Computed values

* tetragonal SrPd₂As₂ (I4/mmm, no. 139): DFT-r2SCAN unit-cell parameter a 4.395 Å, cell length c 10.32 Å, crystallographic density Dx 7.502 g/cm^3, avg. NN distance rNN 2.716 Å [experiment: a = 4.383, c = 10.179 Å]
* monoclinic Zn₄S₃Te (Cm, no. 8), sulfur-site chlorine (site 5 of 6), 1 in 12: DFT-r2SCAN unit-cell parameter a 26.05 Å, lattice constant b 3.991 Å, cell length c 6.839 Å, mean dopant–neighbour distance over the 4 closest atoms 2.594 Å, relative variation of the volume per atom 2.200 %
* pseudo-hollandite TlCr₅Se₈: r²SCANh unit-cell parameter a 18.944 Å, lattice constant b 3.667 Å, cell length c 9.104 Å, lattice angle β 105.37 ° [experiment: a = 18.699, b = 3.594, c = 8.942 Å (diffraction, on the paper's own axes)]
* LiCrGe2O6 (P21/c): r²SCANh unit-cell parameter a 9.499 Å, lattice constant b 8.715 Å, cell length c 5.333 Å, lattice angle β 102.99 ° [experiment: a = 9.792, b = 8.715, c = 5.335 Å (monoclinic pyroxene, low-temperature, 2 K, neutron powder diffraction, on the paper's own axes)]
* siderite (FeCO₃): r²SCANh unit-cell parameter a 4.675 Å, cell length c 15.280 Å [experiment: a = 4.691, c = 15.379 Å (calcite type)]
* K2Li2TiSe4 (C222): DFT-HSE06 unit-cell parameter a 6.105 Å, lattice constant b 13.32 Å, cell length c 6.085 Å, crystallographic density Dx 3.059 g/cm^3, avg. NN distance rNN 2.667 Å, average nearest-neighbor distance around K (CN = 14) 3.776 Å
* tetragonal In₇As₅Sb₂ (I4̄m2, no. 119), indium-site tin (site 4 of 4), 1 in 14: DFT-r2SCAN unit-cell parameter a 4.434 Å, cell length c 43.67 Å, mean dopant–neighbour distance over the 4 closest atoms 2.690 Å, relative variation of the volume per atom 1.043 %
* Y2CdSe4 (I41/amd), P substituting for Se, 1 in 16: DFT-PBEsol unit-cell parameter a 8.170 Å, cell length c 11.65 Å, mean dopant–neighbour distance over the 4 closest atoms 2.690 Å, relative variation of the volume per atom -0.645 %
* Co2InAg3Cu4 (Amm2): DFT-r2SCAN unit-cell parameter a 4.003 Å, lattice constant b 4.000 Å, cell length c 17.72 Å, crystallographic density Dx 9.486 g/cm^3, avg. NN distance rNN 2.576 Å
* FePt3Ni12 (P4/mmm), at 8 GPa: DFT-r2SCAN unit-cell parameter a 3.563 Å, cell length c 14.18 Å, crystallographic density Dx 12.41 g/cm^3, avg. NN distance rNN 2.489 Å, minimum distance from Pt to its nearest neighbors 2.519 Å, longest Pt–X distance (X = first-shell neighbor) 2.554 Å
* tetragonal NiPtAuZn (P4/mmm, no. 123), no spin: DFT-r2SCAN unit-cell parameter a 3.948 Å, cell length c 7.257 Å, crystallographic density Dx 15.15 g/cm^3, avg. NN distance rNN 2.654 Å
* wurtzite ZnTe (P63mc): DFT-r2SCAN unit-cell parameter a 4.312 Å, cell length c 7.101 Å, crystallographic density Dx 5.605 g/cm^3, avg. NN distance rNN 2.647 Å, minimum distance from Te to its nearest neighbors 2.647 Å, longest Te–X distance (X = first-shell neighbor) 2.652 Å [experiment: a = 4.31, c = 7.09 Å (hexagonal high-temperature form, high-temperature form, above 430 C); ZnTe (zincblende, F-43m): density = 5.72 g/cm³ (300 K)]
* Cu7Si2 (P-3m1), at 12 GPa: DFT-r2SCAN unit-cell parameter a 3.954 Å, cell length c 7.282 Å, crystallographic density Dx 8.438 g/cm^3, avg. NN distance rNN 2.389 Å, minimum distance from Cu to its nearest neighbors 2.363 Å, longest Cu–X distance (X = first-shell neighbor) 2.818 Å
* cubic Mn₃Si (Fm3̄m, no. 225): DFT-r2SCAN unit-cell parameter a 5.645 Å [experiment: a = 5.72 Å (D0_3)]
* orthorhombic WIrO₄ (Cmmm, no. 65): DFT-r2SCAN unit-cell parameter a 6.552 Å, lattice constant b 6.705 Å, cell length c 3.043 Å, crystallographic density Dx 10.93 g/cm^3, avg. NN distance rNN 1.972 Å, minimum distance from W to its nearest neighbors 1.923 Å
* rhombohedral Ru₂Ni₂Cu₃ (R3m, no. 160): DFT-PBEsol unit-cell parameter a 2.570 Å, cell length c 43.38 Å, crystallographic density Dx 10.25 g/cm^3, avg. NN distance rNN 2.513 Å, shortest interatomic distance d_min 2.491 Å
* stannite Cu₂CdGeSe₄ (I4̄2m, no. 121), germanium-site magnesium, 1 in 5: DFT-r2SCAN unit-cell parameter a 5.759 Å, cell length c 11.21 Å, mean dopant–neighbour distance over the 4 closest atoms 2.534 Å, relative variation of the volume per atom 0.660 %
* cubic Cd₄As₂Br₃ (Pa3̄, no. 205): rVV10 unit-cell parameter a 12.844 Å [experiment: a = 12.625 Å (150 K, diffraction)]
* tetragonal CrCo₇ (P4/mmm, no. 123), -3% biaxial strain in the (001) plane: DFT-PBEsol (remark: doubtful) unit-cell parameter a 4.753 Å, cell length c 3.558 Å, crystallographic density Dx 9.597 g/cm^3, avg. NN distance rNN 2.376 Å, minimum distance from Co to its nearest neighbors 2.376 Å, longest Co–X distance (X = first-shell neighbor) 2.447 Å
* hexagonal close-packed Ti: PBE+D3 unit-cell parameter a 2.887 Å, cell length c 4.572 Å [experiment: a = 2.95, c = 4.69 Å (hcp, 293 K, derived from rounded cell volume and c/a)]
* CaMg3Zn (P21/m): DFT-r2SCAN unit-cell parameter a 7.299 Å, lattice constant b 4.272 Å, cell length c 8.153 Å, crystallographic density Dx 2.422 g/cm^3, avg. NN distance rNN 2.842 Å, ∠(a, c) of the conventional cell 105.8 °
* orthorhombic ZrAu₃ (Pmmn, no. 59), -1.5% biaxial strain in the (010) plane: DFT-r2SCAN unit-cell parameter a 4.768 Å, lattice constant b 6.271 Å, cell length c 4.842 Å, crystallographic density Dx 15.65 g/cm^3, avg. NN distance rNN 2.859 Å, minimum distance from Au to its nearest neighbors 2.853 Å [experiment: ZrAu3 (Pmmn): a = 4.802 Å (polycrystal, X-ray Rietveld refinement, on the paper's own axes)]
* NiBi (Cmcm), Mn substituting for Ni, 1 in 12: DFT-r2SCAN unit-cell parameter a 3.759 Å, lattice constant b 10.04 Å, cell length c 4.044 Å, mean dopant–neighbour distance over the 9 closest atoms 2.833 Å, relative variation of the volume per atom 2.143 %
* chalcopyrite CdSnAs₂ (I4̄2d, no. 122): B3LYP unit-cell parameter a 6.251 Å, cell length c 12.237 Å [experiment: a = 6.09, c = 11.94 Å]
* rhombohedral La₅NS₄ (R3̄m, no. 166): DFT-r2SCAN unit-cell parameter a 4.026 Å, cell length c 51.26 Å, crystallographic density Dx 5.795 g/cm^3, avg. NN distance rNN 2.854 Å, shortest interatomic distance d_min 2.700 Å
* monoclinic VB₃ (C2/m, no. 12): DFT-r2SCAN unit-cell parameter a 7.588 Å, lattice constant b 2.941 Å, cell length c 5.890 Å, crystallographic density Dx 4.492 g/cm^3, avg. NN distance rNN 1.843 Å, ∠(a, c) of the conventional cell 110.3 °
* monoclinic In₂BiSb (P2₁/m, no. 11), +1.5% biaxial strain in the (100) plane: DFT-PBEsol unit-cell parameter a 4.685 Å, lattice constant b 4.947 Å, cell length c 9.819 Å, crystallographic density Dx 8.179 g/cm^3, avg. NN distance rNN 3.056 Å, minimum distance from Sb to its nearest neighbors 3.033 Å
* monoclinic Cd₃ZnSe₂Te₂ (Pm, no. 6), selenium-site sulfur (next to 3 Cd and 1 Zn), 1 in 8: DFT-r2SCAN unit-cell parameter a 7.226 Å, lattice constant b 4.392 Å, cell length c 7.572 Å, mean dopant–neighbour distance over the 4 closest atoms 2.536 Å, relative variation of the volume per atom -0.794 %
* trigonal Ti₂AgAl₃ (P3m1, no. 156): DFT-r2SCAN unit-cell parameter a 2.923 Å, cell length c 13.52 Å, crystallographic density Dx 4.723 g/cm^3, avg. NN distance rNN 2.797 Å
* orthorhombic PF₃ (Ama2, no. 40), at 1 GPa: r²SCAN+D3(BJ) (remark: doubtful) unit-cell parameter a 7.622 Å, lattice constant b 7.922 Å, cell length c 4.107 Å, change in cell volume -10.08 %
* LaY2ScP4 (P2/m), Sn substituting for P (next to 1 La, 2 Sc and 3 Y), 1 in 16: DFT-r2SCAN unit-cell parameter a 7.012 Å, lattice constant b 4.057 Å, cell length c 7.035 Å, mean dopant–neighbour distance over the 6 closest atoms 3.004 Å, relative variation of the volume per atom 1.587 %
* CrB-type YSi (Cmcm): DFT-r2SCAN unit-cell parameter a 4.286 Å, lattice constant b 10.560 Å, cell length c 3.838 Å [experiment: a = 4.26, b = 10.53, c = 3.83 Å (orthorhombic Cmcm, 300 K, powder XRD, on the paper's own axes)]